Ti2VB2 (P4/mbm, no. 127), He_{i}^{0}, 30-atom cell, from the pure elements | LAK (remark: doubtful: it includes the strain energy of another functional's geometry) | ΔEf: 3.17 eV
ordered Mg0.5Cd0.5Te0.5Se0.5 (R3m, no. 160) | HSE06+SOC | ratio of electrical conductivity to relaxation time at 900 K without doping: 0.00029 ×10¹⁸ per Ω m s
In2B4As3N3 (P3m1) | PET-OMAD-S (machine-learned potential) (remark: without LO-TO splitting) | highest phonon wavenumber at q = 0 (without LO–TO splitting): 1023 cm⁻¹
Ni3ZnC (Pm-3m), Li substituting for Zn, 1 in 8 | DFT-r2SCAN | cell length a: 3.737 Å | average of the 12 shortest interatomic distances from the doping site: 2.817 Å | relative change in volume per atom: 0.391 %
RbNa2Sc3Se6 (Cm) | rMS-RPBEl | theoretical smallest direct gap: 2.319 eV
ordered Sn0.4Ge0.6 (Cm, no. 8), Mn_{Sn} (next to 3 Ge and 1 Sn), 1 in 12 | HISS | average DOS within approximately ±0.4 eV of the Fermi level: 0.155 states/eV per atom | spin polarization P close to the Fermi level: 29.00 % | total spin moment per cell: 3.965 μ_B | maximum atom-resolved spin moment: 4.325 μ_B
C12H20CuN12Na2O18 (P-1, no. 2) | r²SCAN+rVV10 | effective hole mass along a direction 13° from the a axis: 37 m₀
alpha-strontium metasilicate (C2/c, no. 15) | DFT-r2SCAN | optical permittivity ε_opt: 2.63 | lattice contribution to the static dielectric constant: 4.55 | real part of the refractive index: 1.62 | optical birefringence: 0.036 | sub-bandgap reflectance: 0.056 | electronic part of the polarisability (αel): 6.27 Å³ per formula unit [measured: refractive index = 1.634 (at 656 nm, greatest principal value, immersion method)]
Ti4MoC5 (R-3m, no. 166), dilute solid solution of iridium | DFT-r2SCAN | Ir solution enthalpy: 1.76 eV | E_sol(Ir) at the solubility limit: 2.15 eV | change in crystal volume on incorporating a single iridium impurity: -0.8 Å^3
BiAlOsO6 (P312, no. 149) | DFT-r2SCAN | occupation n_5d per Os atom: 5.1 | centroid of the occupied Os 5d PDOS (EF = 0): -5.30 eV | occupation n_2p per O atom: 4.9 | centroid of the occupied O 2p PDOS (EF = 0): -4.22 eV
ordered Ta0.5Nb0.5As2 (Cm, no. 8) | GAM | Hill-averaged shear modulus GH: 91.30 GPa | Hill-averaged Young's modulus: 213.3 GPa | Poisson's ratio (Hill): 0.168 | vL (polycrystal): 5.083 km s⁻¹ | aggregate shear-wave velocity VS: 3.212 km s⁻¹ | Debye temperature derived from elastic moduli: 401.9 K
NaAuCl4 (C2/c, no. 15) | DFT (LDA) | CBM effective mass: 1.40 m₀
ScFe4Al8 (I4/mmm, no. 139) | DFT-r2SCAN | mass density: 4.38 g/cc | signed distance to the hull of all other phases (positive above): -32 meV/atom | cohesion energy: 4.33 eV atom⁻¹ | DOS at the Fermi level: 0.44 per eV per atom
LaIrZn(11-20) slab (P-6m2, no. 187), 4.3 Å film | DFT-r2SCAN | surface energy σ: 0.89 J m-2
Ti9W4Co (P63/mmc) | DFT-r2SCAN | λ_dip (reflectance): 410 nm | dip reflectance: 51 %
Cu2ZnSiTe2S2 (Fmm2, no. 42) | DFT-r2SCAN (remark: signs depend on the cell's orientation) | d15 coefficient: 1.8 pC/N | d24 coefficient: 0.1 pC/N | d31 coefficient: 0.3 pC/N | d32 coefficient: -0.7 pC/N | d33 coefficient: 2.2 pC/N